Calculations on WC-type TeZr with r²SCAN+SOC yield an average DOS within approximately ±0.2 eV of the Fermi level of 0.142 states/eV per atom.
With r²SCAN, we obtain for the (010) orthorhombic O<sub>3</sub>SnSr surface (space group Pnma, orthorhombic) (terminated by SrO over O, from the bulk band edges) a surface ionization potential (IP) of 4.42 eV. Experimentally, O3SnSr (Pnma) has a surface ionisation energy of 7.923 eV (film, 11 nm, in situ UPS).
Calculations on Mn<sub>2</sub>Ta<sub>3</sub> (space group P4/mmm, tetragonal) with r²SCAN yield an abs. cross section per particle volume (small sphere in water, 400–700 nm) of 8.2 μm²/μm³ and an abs. cross section per particle volume (small sphere in water, 700–1350 nm) of 3.4 μm²/μm³.
Calculations on HfMg<sub>2</sub>Pt (space group F-43m, cubic) with r²SCAN yield a formation energy relative to the convex hull of 71 meV/atom, an E<sub>coh</sub> per atom of 4.44 eV atom⁻¹, a crystal density of 9.90 g cm⁻³ and an energy of formation including the spin-orbit interaction of -0.574 eV atom⁻¹.
With phonons alone in r²SCAN, at 300 K, we obtain for Cu<sub>4</sub>HfLu<sub>3</sub>Sn<sub>4</sub> (space group P-43m, cubic) an electron mean free path λ at 300 K (r2SCAN) of 15.6 nm.
With r²SCAN+D3(BJ), we obtain for ZrMo3S7Te (space group P3m1) an average DOS within approximately ±0.4 eV of the Fermi level of 0.171 states/eV per atom.
With r²SCAN, we obtain for B<sub>6</sub>Co<sub>20</sub>V<sub>3</sub> (space group Fm-3m, cubic) an average Bader volume per V atom of 9.3 Å^3, an average Bader volume per Co atom of 10.4 Å^3 and an average Bader volume per B atom of 7.4 Å^3.
With r²SCAN+D3(BJ)-ATM, we obtain for a V<sub>O</sub><sup>0</sup> center in OSn<sub>2</sub>Ti<sub>6</sub> (space group Fm-3m, cubic) (36-atom cell, chemical potentials of the pure elements) a formation energy of 5.23 eV.
Calculations on K<sub>3</sub>O<sub>7</sub>P<sub>2</sub>Rb (space group C222<sub>1</sub>, orthorhombic) with r²SCAN with spin–orbit coupling yield a hole-band spin splitting of 0.00 meV and a conduction-band spin splitting of 0.00 meV.
Calculations on AuLa<sub>4</sub> (space group I4/mmm, tetragonal) with r²SCAN yield a volume magnetization μ<sub>0M</sub> of 0.064 T and an electron spin polarisation at ε<sub>F</sub> of 22 %.
With r²SCAN, we obtain for BCuSSe (space group I2<sub>1</sub>2<sub>1</sub>2<sub>1</sub>, orthorhombic) a heat of formation of -0.31 eV atom⁻¹.
Calculations on ordered NiGe<sub>0.5</sub>Si<sub>0.5</sub> (space group Pmn2<sub>1</sub>, orthorhombic) with r²SCAN yield a resistivity temperature coefficient α at 300 K of 0.37 % per K, a 77 K resistivity of 1.5 μΩ·cm, a 8 nm wire resistivity at 300 K along the best of three axes of 19 μΩ·cm, a current-weighted MFP at 300 K of 12 nm, a τ<sub>Drude</sub> (300 K) of 16 fs and a Wiedemann–Franz electronic thermal conductivity at 300 K of 68 W/(m·K).
Calculations on Cd<sub>3</sub>SeSnTe<sub>3</sub> (space group R3m, rhombohedral) with r²SCAN yield a harmonic average of the effective mass of holes over crystal directions of 0.492 mₑ.
With r²SCAN+rVV10, we obtain for ordered SnSe<sub>0.25</sub>S<sub>0.75</sub> (space group Pm, monoclinic) a mean on-site interatomic force constant (IFC) for Sn of 81 N/m, a mean on-site interatomic force constant (IFC) for Se of 85 N/m and a mean on-site interatomic force constant (IFC) for S of 84 N/m.
With r²SCAN, we obtain for Sr2Cu2In (space group C2/c) an abs. cross section per particle volume (small sphere in water, 400–700 nm) of 33 μm²/μm³ and an abs. cross section per particle volume (small sphere in water, 700–1350 nm) of 5.0 μm²/μm³.
With r²SCAN, we obtain for AlMnRh<sub>2</sub> (space group P4/mmm, tetragonal) a V<sub>zz</sub>(Al) of -0.45 ×10²¹ V/m², an EFG asymmetry (Al) of 0.03, a magnitude of e²qQ/h at the Al site of 1.60 MHz and a maximum aluminum nuclear quadrupole resonance (NQR) frequency of 0.479 MHz.
With r²SCAN, we obtain for Ni<sub>12</sub>Y (space group I4/mmm, tetragonal) a V<sub>zz</sub>(Y) of 0.13 ×10²¹ V/m² and an EFG asymmetry (Y) of 0.00.
Calculations on L12 Fe<sub>3</sub>Ga (space group Pm-3m, cubic) (-1% [110] uniaxial strain) with PBEsol+DMFT yield a largest screened d-shell local moment in the paramagnetic phase of 1.804 Bohr magnetons and a largest instantaneous d-shell magnetic moment of 2.335 Bohr magnetons.
Calculations on a Ta<sub>Y</sub> center in AlB2-type B<sub>2</sub>Y (1 out of 8) with HSE (remark: doubtful: it includes the strain energy of another functional's geometry) yield a substitution energy of -0.84 eV.
Calculations on Rb2PmYSe4 (space group P2/m) with r²SCAN+rVV10 shifted to the HSE06 gap yield a refractive index n for 589 nm light polarised normal to (001) of 2.31, a n (E ∥ b, λ = 589 nm) of 2.47 and a refractive index along the a axis at 589 nm of 2.47.
Calculations on Ba<sub>3</sub>CdS<sub>9</sub>U<sub>2</sub> (space group P-3m1, trigonal) with r²SCAN+rVV10 yield a mean atomic volume of 27.1 Å³ per atom.
With r²SCAN, we obtain for MgGaAlO4 (space group Imma) a Ga 4s orbital occupancy per atom of 0.5, an occupied Ga 4s band center relative to the valence band maximum of -5.60 eV, a Ga 4p orbital occupancy per atom of 0.8, an occupied Ga 4p band center relative to the valence band maximum of -3.47 eV, an Al 3p orbital occupancy per atom of 0.7 and an occupied Al 3p band center relative to the valence band maximum of -3.50 eV.
With r²SCAN, we obtain for CuPdPtZn (space group F-43m, cubic) a spectral reflectance R(λ) at 450 nm of 53 %, a spectral reflectance R(λ) at 550 nm of 59 %, a spectral reflectance R(λ) at 633 nm of 61 % and a spectral reflectance R(λ) at 650 nm of 62 %.
With HSE, we obtain for O<sub>8</sub>P<sub>2</sub>RbTa (space group P-3, trigonal) a calculated smallest direct band-gap energy E<sub>g</sub>,dir of 5.42 eV, a calculated fundamental gap including spin–orbit effects of 5.27 eV and a calculated SOC-corrected minimum direct gap of 5.30 eV.
Calculations on FeSe<sub>4</sub>Ta<sub>2</sub> (space group C2/m, monoclinic) with r²SCAN yield a V<sub>zz</sub>(Fe) of 14.3 ×10²¹ V/m², an EFG asymmetry (Fe) of 0.45, a V<sub>zz</sub>(Ta) of 5.10 ×10²¹ V/m², an EFG asymmetry (Ta) of 0.73, a magnitude of e²qQ/h at the Ta site of 391 MHz and a maximum tantalum nuclear quadrupole resonance (NQR) frequency of 79.0 MHz.
Calculations on defect chalcopyrite CdGa<sub>2</sub>Se<sub>4</sub> (space group I-4, tetragonal) with r²SCAN+rVV10 yield a density of states effective mass for electrons of 0.17 mₑ, a N<sub>C</sub> (300 K) of 1.8e+18 per cm³, an energy of the next conduction band above the lowest one of 1.31 eV, an effective hole mass of 0.94 mₑ, a valence band DOS mass of 1.9 mₑ and a valence-band effective DOS at 300 K of 6.7e+19 per cm³.
With OFR2, we obtain for a V<sub>Pt</sub><sup>0</sup> center in Pt<sub>2</sub>SrZr<sub>2</sub> (space group I4/mmm, tetragonal) (25-atom simulation cell) an average DOS within approximately ±0.4 eV of the Fermi level of 0.726 states/eV per atom.
With HSE, we obtain for Ga<sub>3</sub>N<sub>7</sub>Sc<sub>4</sub> (space group R-3m, rhombohedral) a calculated E<sub>g</sub>^dir of 1.917 eV and a harmonic average of the effective mass of holes over crystal directions of 0.586 mₑ.
Calculations on BaO<sub>6</sub>W<sub>2</sub> (space group C2/m, monoclinic) (temperature: 300) with Boltzmann equation in r²SCAN+U (remark: without scattering by spins) yield an average lattice thermal conductivity at 300 K from the Boltzmann transport equation with r2SCAN+U of 3.54 W/(m·K), a r2SCAN+U BTE phonon thermal conductivity κ<sub>ph</sub> in the direction of poorest heat conduction at 300 K of 2.17 W/(m·K) and a κ<sub>L</sub>,max/κ<sub>L</sub>,min at 300 K from the r²SCAN+U phonon BTE of 2.01.
Calculations on BaMgOSr<sub>2</sub> (space group P4/mmm, tetragonal) with LAK yield a mean atomic volume of 32.5 Å³ per atom.
With r²SCAN, we obtain for TaNbAu4 (space group Cmmm) a free-carrier plasma frequency of 6.74 eV, a r.m.s. Fermi speed of 7.19 ×10⁵ m/s, a ρ<sub>0</sub> × λ of 8.41 ×10⁻¹⁶ Ω m², a lowest Drude plasma frequency of 5.59 eV, a maximum plasma energy ħω_p of 7.29 eV and a resistivity scaling figure of merit ρλ for the best axis of 7.24 ×10⁻¹⁶ Ω m².
With HSE, we obtain for LaOS<sub>2</sub>Te (space group P4/nmm, tetragonal) a calculated fundamental gap including spin–orbit effects of 0.00 eV.